DFT results

| compound | space group | system | method | remark | result | measured |
|---|---|---|---|---|---|---|
| Gd<sub>2</sub>Ti<sub>2</sub>O<sub>7</sub> | Fd-3m | - | DFT (PBEsol) | has imaginary modes; without LO-TO splitting | highest optical phonon frequency at Γ 757 1/cm | - |
| NaNCO | R3m | +1.2% biaxial strain in the (0001) plane | DFT (PBEsol) | - | a-axis length 3.651 Å; unit-cell edge length c 15.02 Å; theoretical density 1.868 g/cc; average nearest-neighbor distance ⟨d<sub>NN</sub>⟩ 1.514 Å; minimum first-shell distance around Na 2.444 Å; longest Na–neighbour distance in the first coordination sphere 2.503 Å | unstrained NaNCO (F5_1 type, R3m): density = 1.937 g/cm³; unstrained NaNCO (R3m): a = 3.576, c = 15.1 Å |
| Y<sub>2</sub>AgSi<sub>2</sub> | C2/m | - | r2SCAN meta-GGA | - | second-order elastic constant C<sub>11</sub> 143 GPa; second-order elastic constant C<sub>12</sub> 71.3 GPa; second-order elastic constant C<sub>13</sub> 51.7 GPa; second-order elastic constant C<sub>22</sub> 170 GPa; second-order elastic constant C<sub>23</sub> 49.7 GPa; second-order elastic constant C<sub>33</sub> 183 GPa | - |
| WMo<sub>5</sub> | C2/m | - | DFT (PBEsol) | - | intrinsic resistivity at 300 K 5.6 μΩ cm | - |
| Ca<sub>2</sub>NiPtO<sub>6</sub> | C2/m | (20-1) facet, terminated by half a layer of Ni, with 2 O beneath | r2SCAN meta-GGA | - | Ni surface-atom displacement along the outward normal, referenced to the slab center -0.78 Å | - |
| ZnF<sub>2</sub> (110)/Pt<sub>3</sub>Sn (111) interface | - | - | r2SCAN+rVV10 | - | equilibrium interface separation d<sub>eq</sub> 2.45 Å | - |
| BaIrRhO<sub>6</sub> | P-31c | - | r2SCAN meta-GGA | - | V/N 15.0 Å3/atom | - |
| La2WN4 | Fddd | (010) surface, 10.6 Å film | MACE-MPA-0+D3(BJ) (machine-learned potential) | - | specific surface energy 1.36 J m⁻² | - |
| Ba<sub>2</sub>ZnSc(BO<sub>3</sub>)<sub>3</sub> | P-1 | at a temperature of 300 K | r2SCAN meta-GGA | - | wavenumber below which modes carry 50% of the heat in a polycrystal with 100 nm grains 49 1/cm; wavenumber below which modes carry 90% of the heat in a polycrystal with 100 nm grains 199 1/cm | - |
| TiNiGe | R3m | - | r2SCAN meta-GGA | - | smallest principal value of the plasma frequency tensor 0.21 eV; largest principal value of the plasma frequency tensor 0.88 eV; rms Fermi velocity 1.83 10⁵ m/s; resistivity × mean free path (ρλ) 211.1 10⁻¹⁶ Ω m²; product of bulk resistivity and mean free path along the most favourable axis 153.2 10⁻¹⁶ Ω m²; ρλ along the worst axis 865.9 10⁻¹⁶ Ω m² | - |
| K<sub>2</sub>ZnBr<sub>4</sub> | P2<sub>1</sub> | - | r2SCAN+rVV10 | - | Pugh's ductility index (B/G) 2.30; longitudinal sound velocity 2.57 km s⁻¹; transverse sound velocity 1.35 km s⁻¹; average sound velocity 1.51 km s⁻¹; Θ<sub>D</sub> 141 K; minimum lattice thermal conductivity 0.29 W/m·K | - |
| CaB2S4 | Cccm | electrons | HSE06 with spin–orbit coupling | - | (PF/τ)_max (300 K) 3.2 ×10¹⁰ W/(m K² s); (PF/τ)_max (600 K) 8.8 ×10¹⁰ W/(m K² s); (PF/τ)_max (900 K) 16 ×10¹⁰ W/(m K² s) | - |
| LuMg(NO<sub>3</sub>)<sub>5</sub> | P1 | - | HSE06 hybrid DFT | - | magnetic moment 0.00 μB/atom | - |
| a-Zr<sub>0.5</sub>Nb<sub>0.35</sub>Ti<sub>0.15</sub>O<sub>2.175</sub> | - | - | r2SCAN+rVV10 | a learned potential made the glass | 300 K min. thermal conductivity (Cahill-Pohl) 1.0 W/m·K; high-temperature minimum thermal conductivity (Cahill model) 1.2 W/m·K; longitudinal sound velocity 5.60 km s⁻¹; S-wave velocity 2.95 km s⁻¹ | - |
| BaS2 | I4/mcm | on the lattice of SrS2 | TPSS | - | calculated E<sub>g</sub> 1.43 eV | BaS2 (C2/c): band gap = 2.72 eV (nanostructure, diffuse reflectance) |
| Ba<sub>2</sub>Ca<sub>2</sub>BiSbS | I4mm | p-type carriers | r2SCAN with spin–orbit coupling | The undoped crystal's own electrons and holes change the coefficient by 10 μV/K or more up to 10¹⁸ per cm³ at 600 K and up to 10¹⁹ at 900 K, and the second set's often at heavier doping and lower temperature too. Those values hang on the gap, and on giving electrons and holes the same relaxation time. r2SCAN usually makes a gap too narrow. HSE06 gives these bands a gap of 0.56 eV | thermoelectric power (TEP) at 300 K with doping of 1e+18 per cubic centimetre 398 μV K⁻¹; thermoelectric power (TEP) at 300 K with doping of 1e+19 per cubic centimetre 211 μV K⁻¹; thermoelectric power (TEP) at 300 K with doping of 1e+20 per cubic centimetre 72 μV K⁻¹; thermoelectric power (TEP) at 300 K with doping of 1e+21 per cubic centimetre 16 μV K⁻¹ | - |